First-principles data

Formula, Space group, Case, Theory, Remark, Magnetic moment [Bohr magnetons per atom], measured
BiSbSe2I2, "P2_1/m, no. 11", -, r2SCAN+rVV10, -, 0.00, -
Li2NiIrH6, "Fm-3m, no. 225", -, r²SCAN, -, 0.00, -
PaMnSi2, "Cmcm, no. 63", -, r²SCAN, -, 0.00, -
Sr3Zr2O5(O2)2, Cmc21, -, r2SCAN+rVV10, -, 0.00, -
LiClO4·H2O, "P1, no. 1", -, r²SCAN, -, 0.00, -
SnGeI4, "P2/m, no. 10", -, vdW-DF-cx, -, 0.00, -
NaLi2, "Fd-3m, no. 227", -, r²SCAN, -, 0.00, -
lead metastannate, "P6_322, no. 182", -, r²SCAN, -, 0.00, -
Ta3Ni4Ru2Ga3, I4/mmm, -, r²SCAN, -, 0.00, -
Mg2In2Se5, "C2, no. 5", -, r2SCAN+rVV10, -, 0.00, -
MoNi6Zn, Pmm2, -, r²SCAN, -, 0.00, -
KYbO2, "R-3m, no. 166", -, r²SCAN, -, 0.25, "saturation moment per atom = 0.3675 μB (powder, 0.54 K, pulsed-field magnetization)"
BaCo2O4, C2, -, r2SCAN+U, -, 0.00, -
CaLaH5, R3m, -, r2SCANh, -, 0.00, -
SrCuSb, "P6_3/mmc, no. 194", -, r²SCAN, -, 0.00, -
Lu2HfN3Cl, "P-6m2, no. 187", -, r2SCAN+rVV10, -, 0.00, -
IrPS, P213, -, HSE06, -, 0.00, -
C15 LaOs2, Fd-3m, -, r²SCAN, -, 0.00, -
Cs2NaRuO4, P-1, -, PBE, -, 0.12, -
tungsten monoxide, "Pm-3m, no. 221", -, r²SCAN, the magnetic order is undecided, 0.00, -
cobalt aluminide, "P-3m1, no. 164", on the lattice of CoFe, PBEsol, -, 0.00, -
potassium azide, "C2/m, no. 12", -, r2SCAN+rVV10, -, 0.00, -
SbAsO4, P21/m, -, PBE, -, 0.00, -
LaNi2Sn2, "P4/nmm, no. 129", -, r²SCAN, -, 0.00, -
LuPtIn, "F-43m, no. 216", -, r²SCAN, -, 0.00, -
Be2SiS4, "I-4, no. 82", -, r²SCAN, -, 0.00, -
Cs4CaF6, R-3c, -, r²SCAN, -, 0.00, -
Li4Mg2GaAl, "P-4m2, no. 115", -, PBE, -, 0.00, -
CsThCuAu3, "P3m1, no. 156", -, r²SCAN, -, 0.00, -
CaZn2P2, "P-3m1, no. 164", -, HSE06, -, 0.00, -
CdSnF4, "Aem2, no. 39", -, r²SCAN, -, 0.00, -
LiAgFe2Te4, "P222, no. 16", -, r2SCAN+rVV10, -, 0.00, -